Simulation summary

Al1 La2 O1 Y1 [P4/mmm, #123]
functional: r2SCAN meta-GGA
principal component of the electric field gradient at the aluminum site: -0.81 ×10²¹ V/m²
quadrupole asymmetry parameter for aluminum: 0.00
unsigned quadrupole coupling constant (QCC) of Al: 2.86 MHz
maximum aluminum nuclear quadrupole resonance (NQR) frequency: 0.859 MHz
principal component of the electric field gradient at the oxygen site: 0.40 ×10²¹ V/m²
quadrupole asymmetry parameter for oxygen: 0.00

YPtAs [P63/mmc], (0001) surface, ending in half a plane of Y over Pt
functional: r2SCAN meta-GGA
scalar surface stress ½ Tr f (positive if tensile): -0.5 N/m

Er1 Ni4 P2 [P42/mnm, #136]
functional: r2SCAN meta-GGA
ε″ (interband, 3 eV): 9.8
ε″ (interband, 5 eV): 7.7

Al5 Ba3 [P63/mmc, #194]
functional: r2SCAN meta-GGA
CIELAB lightness L*: 77
CIELAB a*: 2
CIELAB b* (+ yellow, − blue): -2
CIELAB chroma C*: 2

CsLiSO4 [F-43m]
functional: DFT (PBEsol)
G_VRH: 19.77 GPa
polycrystalline Young's modulus (Hill): 51.15 GPa
single-crystal elastic constant C11: 60.16 GPa
single-crystal elastic constant C12: 31.95 GPa
single-crystal elastic constant C44: 24.78 GPa

Al5 Zn1 [P4/mmm, #123]
functional: r2SCAN meta-GGA
principal component of the electric field gradient at the zinc site: -1.09 ×10²¹ V/m²
quadrupole asymmetry parameter for zinc: 0.00
unsigned quadrupole coupling constant (QCC) of Zn: 3.21 MHz
maximum zinc nuclear quadrupole resonance (NQR) frequency: 0.962 MHz

Ni9 P5 Sr1 [P63/mmc, #194]
functional: r2SCAN meta-GGA
remark: metallic, and in good metals electrons carry most of the heat
ratio of bulk modulus to shear modulus: 2.41
longitudinal sound velocity vL: 6.35 km/s
transverse sound velocity: 3.28 km/s
average sound speed v_avg: 3.67 km/s
θ_Debye: 467 K
lower limit of lattice thermal conductivity: 1.3 W/mK

C2H6Cl5TaTe [Cmc21, #36], at 4 GPa
functional: HLE17
hole eff. mass (directional harmonic avg.): 1.507 m0

Al1 La2 Si1 [Amm2, #38]
functional: r2SCAN meta-GGA
worst-axis ρ0λ: 64.8 ×10⁻¹⁶ Ω m²

Hf3 Lu4 O12 [P-1, #2]
functional: r2SCAN meta-GGA
pressure coefficient of the band gap dE_g/dP: 6.2 meV/GPa
computed volumetric deformation potential of the energy gap: -1.13 eV
bulk modulus under hydrostatic loading: 184 GPa

RbBiS2 [R-3m]
functional: HSE06+D3
computed electronic band gap: 2.10 eV
experiment: band gap = 1.36 eV (300 K, thermal gap)

Be1 C1 N2 [I-4m2, #119]
functional: r2SCAN, without spin-orbit coupling, averaged at 300 K, over all directions
⟨mh*⟩: 0.82 m0